First-principles data

compound & space group & system & functional & remark & calculated band gap [eV] & lab value \\
\hline
cubic FeIrRhGe & No. 216 & - & PBEsol+DMFT & - & 0.00 & - \\
tetragonal Ti2V & No. 139 & - & DFT-r2SCAN & - & 0.00 & - \\
tetragonal MgMnP & No. 129 & - & DFT-PBEsol & - & 0.00 & - \\
monoclinic Rb3CmO4 & No. 13 & - & DFT-HSE06 & - & 1.73 & - \\
orthorhombic hafnium pentatelluride & No. 63 & keeping the CrTe5 lattice & DFT-PBEsol & - & 0.00 & unstrained HfTe5 (Cmcm): band gap = 0.03 eV (single crystal, 185 K, ARPES) \\
triclinic K4Ta2S11 & No. 2 & - & r2SCAN+rVV10 & - & 1.92 & - \\
orthorhombic Ba2Tb2Mn4O11 & No. 72 & - & r2SCAN+U & 4f levels left out & 1.58 & - \\
RbGeAs & R3m & - & r2SCAN+rVV10 & - & 0.46 & - \\
tetragonal Hf2Ge & No. 140 & uniaxially strained by +0.5% along [001] & DFT-HSE06 & - & 0.00 & unstrained Hf2Ge (I4/mcm): band gap = 0 eV (metallic, no gap) \\
hexagonal Zr3AuGa5 & No. 189 & - & DFT-HSE06 & - & 0.00 & - \\
orthorhombic Ni7Ge4 & No. 44 & - & DFT-r2SCAN & - & 0.00 & - \\
tetragonal CuAl4 & No. 139 & - & DFT (LDA) & - & 0.00 & - \\
tetragonal TlYTe4 & No. 125 & - & DFT-r2SCAN & - & 0.25 & - \\
Sc2Fe17 & R-3m & on the lattice of Y2Fe17 & DFT-HSE06 & - & 0.00 & - \\
monoclinic Ge6Se5 & No. 12 & - & DFT-HSE06 & - & 0.00 & - \\
orthorhombic CuInHfSe3 & No. 63 & - & DFT-HSE06 & - & 1.14 & - \\